Simulation summary

With HSE, we obtain for Ca2PbMgTe4 in #10 a theoretical band-gap energy of 2.14 eV.

Calculations on La3Au3Sb4 in #220 with evGW@r2SCAN yield a theoretical band-gap energy of 1.07 eV. Experiment gives it a band gap of 0.15 eV (polycrystal, optical reflectivity).

With HSE, we obtain for MgRhF5 in #15 a theoretical band-gap energy of 3.62 eV.

Calculations on CuMgInTe3 in #9 with HSE yield a theoretical band-gap energy of 1.43 eV.